Calculated properties

ZnBeO$_{2}$ in I$\bar{4}$2d; r2SCAN (remark: signs depend on the cell's orientation); r63 (electronic contribution) 0.34 pm/V; r41 (electronic contribution) 0.35 pm/V
SnSeS$_{4}$ in P2/m; optB88-vdW; mean atomic volume 22.5 Å^3/atom
SrCa2PuTe4 in P2/m; r²SCAN+rVV10; tellurium 5p band centre (filled states only, Fermi level at zero) -3.60 eV
PtAgAu2 in P4/mmm; r2SCAN; N_5d(E$_{F}$) of Pt in states/(eV·Pt atom) 0.46; N_4d(E$_{F}$) of Ag in states/(eV·Ag atom) 0.056; N_5d(E$_{F}$) of Au in states/(eV·Au atom) 0.16
La$_{4}$Gd$_{4}$Cu$_{4}$ZrTiO$_{20}$ in P$\bar{1}$; r²SCAN+U; E$_{f}$ -3.08 eV/atom
Mg$_{2}$FeWO$_{6}$ in P2$_{1}$/c; r²SCAN+U; mean atoms-in-molecules (AIM) basin volume for Mg 4.9 Å3; mean atoms-in-molecules (AIM) basin volume for Fe 9.7 Å3; mean atoms-in-molecules (AIM) basin volume for W 8.4 Å3; mean atoms-in-molecules (AIM) basin volume for O 12.9 Å3
Hf$_{3}$C$_{2}$N in P$\bar{3}$m1; r2SCAN; Drude plasma frequency in the a direction 6.0 eV; plasma frequency ω$_{p}$ along c 4.3 eV
Ca$_{2}$InGe in P2$_{1}$/m; r2SCAN; bulk elastic modulus 43 GPa
C15 Laves phase CeIr$_{2}$; r2SCAN; density 15.98 g/cm³; energy relative to competing phases -96 meV per atom; atomization energy per atom 6.90 eV/atom
Ti3Au on H-terminated diamond(001); r²SCAN with HSE06 band edges (remark: this method failed its lab check); electron injection barrier 4.06 eV; hole injection barrier 1.24 eV
Sc$_{2}$NiAs in Amm2, biaxial ε$_{∥}$ = -3%, (001) plane; PBEsol+DMFT; calculated energy gap 0.00 eV
fcc Ag(111)/rhombohedral CaCO$_{3}$(10$\bar{1}$1) stack; r²SCAN+rVV10; minimum distance across the interface d$_{min}$ 2.50 Å; interface dipole potential 0.83 eV
AgGaTeSe in Cc, N-for-Te substitution; r²SCAN+rVV10 with HSE06 band edges; (-/0) CTL above the VBM 0.03 eV; (-/0) CTL below the CBM 1.26 eV
Ca$_{2}$Ni$_{3}$RhSn$_{4}$ in P$\bar{4}$m2; r2SCAN; C$_{11}$ 131 GPa; C$_{12}$ 51.3 GPa; C$_{13}$ 82.7 GPa; C$_{33}$ 130 GPa; C$_{44}$ 29.7 GPa; C$_{66}$ 32.4 GPa
Rh$_{2}$Sn$_{3}$ in P6$_{3}$/mmc; r2SCAN; plasma energy 5.35 eV; rms electron group velocity at E$_{F}$ 8.31 ×10⁵ m/s; interconnect figure of merit ρλ 14.5 ×10⁻¹⁶ Ω m²; plasma frequency along the direction where it is lowest 3.97 eV; largest principal plasma frequency 5.92 eV; ρ$_{0λ}$ along the best axis 11.8 ×10⁻¹⁶ Ω m²
UO$_{2}$(SeO$_{4}$) in P2$_{1}$/c; r2SCAN; calculated SOC-corrected minimum direct gap 2.21 eV
Cu$_{2}$InAlSe$_{4}$ in I$\bar{4}$, +1.5% biaxial strain in (001), no Poisson relaxation; r2SCAN; lowest zone-centre optic mode frequency (negative when imaginary) 61.14 cm^-1
AuOCl in R-3, at 600 K; r2SCAN; median mean free path of heat carriers 32 nm; median group velocity v$_{g}$ of the heat carriers 1.9 km s⁻¹; median τ$_{ph}$ (heat carriers) 14 ps
Ti$_{2}$NbRh$_{5}$ in Pbam; r2SCAN; wavelength of the dip in R(λ) 560 nm; reflectance R(λ$_{dip}$) 56 %
BaSnS$_{3}$ in Pnma; r²SCAN+rVV10; rms displacement of Ba along the a axis at 298 K 0.105 Å; u$_{rms}$(Ba) along b at 298 K 0.087 Å; u$_{rms}$,∥c(Ba, 298 K) 0.102 Å; rms displacement of Sn along the a axis at 298 K 0.095 Å; u$_{rms}$(Sn) along b at 298 K 0.087 Å; u$_{rms}$,∥c(Sn, 298 K) 0.091 Å
Sr4Al6O12(SO4) in I-43m, holes; HSE06 with spin–orbit coupling; Seebeck coefficient at 900 K and a carrier concentration of 1e+18 cm⁻³ 718 uV/K; Seebeck coefficient at 900 K and a carrier concentration of 1e+19 cm⁻³ 520 uV/K; Seebeck coefficient at 900 K and a carrier concentration of 1e+20 cm⁻³ 323 uV/K; Seebeck coefficient at 900 K and a carrier concentration of 1e+21 cm⁻³ 137 uV/K
PdSnIrSbS$_{2}$ in Pca2$_{1}$; r²SCAN+rVV10; calculated energy gap 0.60 eV
InGeCrF$_{6}$ in P3, at the lattice parameters of InSnCrF$_{6}$; rVV10; total magnetic moment per atom 0.33 μB/atom
MnSn$_{2}$ in I4/mcm, uniaxial strain ε = +2.4% along [001]; WC; DOS near E$_{F}$ (about ±0.2 eV) 0.568 states/eV per atom; spin polarisation near the Fermi level -32.63 %; maximum spin magnetic moment on a single atom 2.181 Bohr magnetons; magneto-crystalline anisotropy energy per atom (positive values indicate an easy axis) -0.136 meV per atom; uniaxial magnetocrystalline anisotropy constant K$_{u}$ (positive for easy axis) -1.142 MJ/m³; orbital moment of the most magnetic element 0.047 Bohr magnetons; vs lab value: unstrained MnSn2 (I4/mcm): ordered moment = 2.33 μB (for Mn, neutron diffraction)